Computed values

DFT-HSE06 predicts that Sc3GaO6 (space group R-3) has a calculated band gap E_g of 6.26 eV.

DFT-HSE06 predicts that CsClF6 (space group R-3m) has a calculated band gap E_g of 4.39 eV.

DFT-HSE06 gives Mg2SnSe4 (space group Pnma) a calculated band gap E_g of 2.36 eV.

DFT-HSE06 gives RaZn(CO3)F2 (space group P63/m) a calculated band gap E_g of 6.80 eV.

r2SCAN+rVV10 predicts that K4TlCe3Se8 (space group R-3m) has a calculated band gap E_g of 0.00 eV.

DFT-HSE06 predicts that BeZn3S2Se2 (space group Cmm2) (+0.5% isotropic strain within the (001) plane) has a calculated band gap E_g of 3.26 eV.

r2SCAN+rVV10 gives Ga(NH3)3F3 (space group P21/c) a calculated band gap E_g of 5.77 eV.

vdW-DF-cx predicts that chalcopyrite AgAlS2 (at 3 GPa) has a calculated band gap E_g of 2.18 eV. Experimentally, AgAlS2 (chalcopyrite, I-42d) at ambient pressure has a band gap of 3.13 eV.

DFT-HSE06 predicts that BaAl2Ge2 (space group I4/mmm) has a calculated band gap E_g of 0.00 eV.

r2SCANh predicts that TiS2 (space group I41md) (non-spin-polarized) has a calculated band gap E_g of 0.46 eV. In experiments on TiS2 (1T, P-3m1), the band gap is 0.17 eV.

DFT-HSE06 predicts that PuCoSb (space group F-43m) has a calculated band gap E_g of 0.58 eV.

DFT-HSE06 predicts that Ni2RuAl4 (space group R3m) has a calculated band gap E_g of 0.00 eV.

HSE12s predicts that Pt2InGa (space group P4/mmm) has a calculated band gap E_g of 0.00 eV.

DFT-r2SCAN gives Li3Sm2DyS6 (space group C2/m) (remark: 4f levels left out) a calculated band gap E_g of 2.22 eV.

DFT-HSE06 gives a Nb8Co(100) slab (space group I4/mmm) (9.6 Å thick layer) a calculated band gap E_g of 0.00 eV.

r2SCAN+D3(BJ) gives CuScAl4O8 (space group R3m) a calculated band gap E_g of 1.71 eV.

DFT-r2SCAN gives InGa2Al2N5 (space group Imm2) a calculated band gap E_g of 1.92 eV.

r2SCAN+D3(BJ) gives C24H14N2O2S2 (space group P21/c) a calculated band gap E_g of 1.00 eV. Experiment gives C24H14N2O2S2 (P21/c) an optical gap of 1.8 eV (film, UV-Vis absorption).

DFT-HSE06 gives HfTiAsP (space group P63mc) a calculated band gap E_g of 0.00 eV.

DD-r2SCANH predicts that K2AlGaS4 (space group C2) has a calculated band gap E_g of 5.51 eV.

HSE06+D3(BJ) predicts that Ga7AlTe3Se5 (space group P3m1) (-0.75% isotropic strain within the (0001) plane) has a calculated band gap E_g of 1.40 eV.

DFT-HSE06 gives BaSm2PtO5 (space group P4/mbm) (remark: 4f levels left out) a calculated band gap E_g of 3.90 eV.

DFT-HSE06 predicts that YVOSe2 (space group C2/m) has a calculated band gap E_g of 0.53 eV.

optB88-vdW gives WSTe (space group P63mc) a calculated band gap E_g of 0.60 eV.